{"formula": "TlNiTcF6", "sg": "Imma", "xc": "r²SCAN+U shifted to the HSE06 gap", "calculated onset above band gap [eV]": 0.07, "onset of direct absorption at 10 per μm [eV]": 3.86, "direct absorption at 589 nm [per μm]": 0.00, "efficiency of an ideal solar cell 0.5 μm thick by direct absorption [%]": 5.1}
{"formula": "monoclinic In₇Sc₃", "sg": "C2/m", "xc": "DFT (r2SCAN)", "states at the Fermi level [per eV per atom]": 0.51}
{"formula": "hexagonal BGeNb₂", "sg": "P6₃/mmc", "case": "gallium at the germanium position (GaGe), site fraction 1/8", "xc": "MACE-MPA-0 (machine-learned potential)", "substitution energy [eV]": 0.16}
{"formula": "orthorhombic Cd₂MgSe₃", "sg": "Imm2", "case": "holes", "xc": "r²SCAN with spin–orbit coupling", "highest power factor over relaxation time (with a coefficient of at least 100 microvolt per K, 300 K) [×10¹⁰ W/(m K² s)]": 8.5}
{"formula": "monoclinic Al₅Pt₁₁", "sg": "P2/m", "xc": "DFT (r2SCAN)", "elastic constant (C44) [GPa]": 112, "elastic constant (C55) [GPa]": 65.4, "elastic constant (C66) [GPa]": 119, "elastic constant (C15) [GPa]": -0.5, "elastic constant (C25) [GPa]": -6.0, "elastic constant (C35) [GPa]": -2.6}
{"formula": "orthorhombic ordered Mg₀.₅Zn₀.₅Se", "sg": "Pmn2₁", "case": "conduction electrons", "xc": "r²SCAN with spin–orbit coupling", "Seebeck coefficient at 600 K (doping 1e+18 per cm³) [μV/K]": -365, "Seebeck coefficient at 600 K (doping 1e+19 per cm³) [μV/K]": -180, "Seebeck coefficient at 600 K (doping 1e+20 per cm³) [μV/K]": -56}
{"formula": "monoclinic silicon disulfide (SiS₂)", "sg": "C2", "xc": "hybrid DFT (HSE06)", "calculated band gap [eV]": 3.71}
{"formula": "tetragonal Ni₂Si₄TiV", "sg": "I4/mmm", "xc": "MACE-MPA-0 (machine-learned potential)", "volume [Å³/atom]": 12.2}
{"formula": "Au(AsF6)2", "sg": "P-1", "xc": "r²SCAN+rVV10", "mean phonon frequency (Au) [cm-1]": 103, "mean phonon frequency (As) [cm-1]": 338, "mean phonon frequency (F) [cm-1]": 352}
{"formula": "rhombohedral CaCr₂HfO₆", "sg": "R3", "case": "neutral missing chromium atom (VCr) (site 2 of 2), supercell size: 40 atoms", "xc": "PBEsol+DMFT", "largest lasting moment of a d shell in the paramagnet [μB]": 2.907, "largest instantaneous moment of a d shell [μB]": 3.057}
{"formula": "orpiment (arsenic(III) sulfide)", "xc": "MS2", "lattice constant a [Å]": 4.482, "lattice constant b [Å]": 10.354, "lattice constant c [Å]": 12.083, "cell angle β [degrees]": 111.41, "measured": "a = 4.263, b = 9.606, c = 12.184 Å (monoclinic alpha (orpiment), 300 K, P21/c setting, synchrotron powder XRD, on the paper's own axes)"}
{"formula": "Ni₃Si–Si (111) interface, with Ir segregated at the interface", "xc": "r²SCAN with HSE06 band edges", "remark": "this method failed its lab check", "electron barrier [eV]": 0.67, "hole barrier [eV]": 0.45}
{"formula": "Zr2Sb", "sg": "I4/mmm", "xc": "DFT (r2SCAN)", "nearest neighbours (Zr–Zr) [Å]": 2.92, "nearest neighbours (Zr–Sb) [Å]": 2.94}
{"formula": "spinel trinickel tetrasulfide", "case": "neutral missing sulfur atom (VS), S-rich growth conditions", "xc": "DFT (r2SCAN)", "formation energy [eV]": 1.57}
{"formula": "tetragonal AuBr₆NiRb₂", "sg": "I4/mmm", "xc": "r²SCAN+U+rVV10", "sizes of spin moments (with spin-orbit coupling, Ni) [μB]": 1.47, "sizes of spin moments (with spin-orbit coupling, Au) [μB]": 0.26}
{"formula": "orthorhombic AsNiV", "sg": "Pnma", "case": "uniaxial strain ∥ [100]: +3%, transverse dimensions constant", "xc": "hybrid DFT (HSE06)", "calculated band gap [eV]": 0.00}
{"formula": "hexagonal LaPt₅(10-10) surface", "sg": "P6/mmm", "case": "a half layer of LaPt termination above Pt", "xc": "DFT (r2SCAN)", "work function [eV]": 3.25}
{"formula": "LiTiPdAl", "sg": "F-43m", "xc": "PET-OMAD-S (machine-learned potential)", "formation energy [eV/atom]": -0.56}
{"formula": "orthorhombic Cu₃IrY₄", "sg": "Pmm2", "xc": "DFT (r2SCAN)", "volume [Å³/atom]": 21.5}
{"formula": "orthorhombic distrontium cerate (Sr₂CeO₄)", "sg": "Pbam", "case": "(100) surface plane, O termination above O and Sr, from the bulk band edges", "xc": "hybrid DFT (HSE06)", "surface ionization energy [eV]": 6.14}
{"formula": "orthorhombic Ba₃O₇Sr₄", "sg": "Immm", "xc": "DFT (r2SCAN)", "static dielectric constant": 36.6}
{"formula": "pyrochlore Bi₂Ir₂O₇ (100)/SiO₂ (001) [P4₁2₁2] interface", "xc": "r²SCAN+rVV10 with HSE06 band edges", "remark": "this method failed a lab check: a barrier's change between two metals on one substrate", "electron barrier [eV]": 3.17, "hole barrier [eV]": 4.39}
{"formula": "BiSb3Nb4O16", "sg": "P1", "xc": "DFT (r2SCAN)", "lowest optical phonon at the zone centre (negative if imaginary) [cm⁻¹]": 58.74, "mean electronic relative permittivity": 5.353, "long-wavelength refractive index (mean over directions)": 2.314}
{"formula": "MgZn2Ti3O8", "sg": "C2/m", "xc": "r²SCAN+U", "distance to the next valence band of its spin [eV]": 0.00}
{"formula": "monoclinic Cu₃Ni₂Y₂(100) surface", "sg": "C2/m", "case": "film thickness 8.8 Å", "xc": "BEEF-vdW", "density of states within about 0.2 eV of the Fermi level [states/eV per atom]": 0.594}
{"formula": "trigonal MgSeTe₃Zn₃", "sg": "P3m1", "case": "fixed MgCd₃SeTe₃ cell", "xc": "M06-SX", "calculated smallest direct gap [eV]": 1.260, "hole mass (harmonic mean over directions) [m_e]": 0.281}
{"formula": "trigonal MnO₂SSeSr₂Zn", "sg": "P3m1", "case": "superlattice with 1/1 periodicity", "xc": "N12-SX", "remark": "doubtful: the result may have an error that comes from the set-up or the analysis", "onset of strong absorption (10 per μm) [eV]": 4.308}
{"formula": "orthorhombic AgH₄Li₃", "sg": "Pmn2₁", "xc": "DFT (r2SCAN)", "electron density of states mass [m_e]": 0.77, "effective density of conduction states at 300 K [per cm³]": 1.7e+19, "distance to the next conduction band [eV]": 0.23, "hole mass [m_e]": 0.93, "hole density of states mass [m_e]": 1.3, "effective density of valence states at 300 K [per cm³]": 3.6e+19}
{"formula": "Sr2Rh4GaAs3", "sg": "P-4m2", "xc": "DFT (r2SCAN)", "electrons per atom (filled shells, As 4s)": 1.6, "band centre from the Fermi level (filled shells, As 4s) [eV]": -11.90, "electrons per atom (filled shells, As 4p)": 3.7, "band centre from the Fermi level (filled shells, As 4p) [eV]": -4.15}
{"formula": "tetragonal NiPtSi", "sg": "P4₂/mmc", "xc": "GAM", "volume [Å³/atom]": 14.1}
{"formula": "In2AgSb", "sg": "Amm2", "xc": "DFT (r2SCAN)", "formation energy [eV/atom]": 0.03}
{"formula": "K3Ce3TiSe8", "sg": "R-3m", "xc": "r²SCAN+rVV10", "spin polarisation of current [%]": 95}